Computed values

We ran r2SCAN meta-GGA on Zr3Cu5 [P4/mmm] and found that its average volume per atom is 15.8 Å^3/atom.
We ran r2SCAN meta-GGA on NiIrS4 [P21/c] and found that its average volume per atom is 15.5 Å^3/atom.
When TbPdGa [Pnma] is calculated with r2SCAN meta-GGA, the electron–phonon mass-enhancement parameter λ is 0.57, the percentage of the electron-phonon coupling constant λ from the three lowest branches is 32 %, the SC transition temperature with 4f magnetism ignored is 1.2 K, the superconducting transition temperature from an anisotropic calculation without 4f moments is 1.2 K, the McMillan estimate of T_c with the 4f electrons treated as non-magnetic is 1.4 K and the critical temperature T_c from the Allen–Dynes formula with the 4f electrons treated as nonmagnetic is 1.4 K.
When CuMg4Al9Si9O36 [P2] is calculated with r2SCAN meta-GGA, the energy above the convex hull is 36 meV per atom, the cohesive energy E_c is 6.23 eV atom⁻¹ and the ρ_calc is 2.63 g cm⁻³.
When Fe3As2O8 [P-1] (+2% biaxial strain in the (001) plane, other dimensions held) is calculated with r²SCAN+rVV10, the maximum spin magnetic moment on a single atom is 3.502 μB.
We ran r2SCAN meta-GGA on Zr5TaC6 [C2/m] and found that its C46 is 10.1 GPa.
We ran MACE-MPA-0 (machine-learned potential) on TiAuAl [F-43m] and found that its minimum optical phonon frequency ω_min at the Γ point (imaginary modes negative) is 175.9 cm⁻¹.
We ran r²SCAN+rVV10 on SrCa2PuTe4 [P2/m] and found that its E_f is -1.80 eV atom⁻¹.
We ran r2SCAN meta-GGA on BaSn2 [P-3m1] and found that its bulk modulus B is 37 GPa.
We ran r²SCAN+rVV10 on CsTlSiTe3 [C2/m] and found that its average volume per atom is 38.4 Å^3/atom.
We ran r2SCAN meta-GGA on PtAlO2 [R-3m] and found that its minimum optical phonon frequency ω_min at the Γ point (imaginary modes negative) is 178.5 cm⁻¹.
We ran rVV10 on MgMoSe4 [C2/c] (+1.5% biaxial strain in the (010) plane) and found that its average volume per atom is 25.4 Å^3/atom.
We ran DFT (PBEsol) on KMgSb [P63/mmc] and found that its average volume per atom is 33.2 Å^3/atom. Experimentally, KMgSb (P4/nmm) has a volume of 31.65 Å³/atom (diffraction).
We ran SevenNet-0 (machine-learned potential) on Cu2GaBO4 [I-4] and found that its highest zone-center phonon frequency of the computed cell is 787.1 cm⁻¹.
When (SiO2)0.942(La2O3)0.058 glass is calculated with r²SCAN+rVV10 (remark: a learned potential made the glass; this method failed its lab check; its conductivities tend to be low), the Allen–Feldman thermal conductivity κ_AF at T = 100 K is 0.430 W/m-K, the Allen–Feldman thermal conductivity κ_AF at T = 150 K is 0.594 W/m-K, the Allen–Feldman thermal conductivity κ_AF at T = 200 K is 0.709 W/m-K, the Allen–Feldman thermal conductivity κ_AF at T = 250 K is 0.793 W/m-K, the Allen–Feldman thermal conductivity κ_AF at T = 400 K is 0.944 W/m-K and the Allen–Feldman thermal conductivity κ_AF at T = 500 K is 1.00 W/m-K.
When Ta2Co2Pd [P4/mbm] is calculated with r2SCAN meta-GGA, the average QTAIM atomic volume of Ta is 13.3 Å3, the average QTAIM atomic volume of Co is 13.2 Å3 and the average QTAIM atomic volume of Pd is 17.6 Å3.